By experiment, one obtains for Rb2ThF6 (P-62m, Z = 1, diffraction) a volume of the unit cell of 155.6 Å³.
Measurements on LaZnSbO (ZrCuSiAs type, tetragonal, P4/nmm, 8 atoms per cell, 300 K, X-ray diffraction) yield a volume of the unit cell of 170.4 Å³.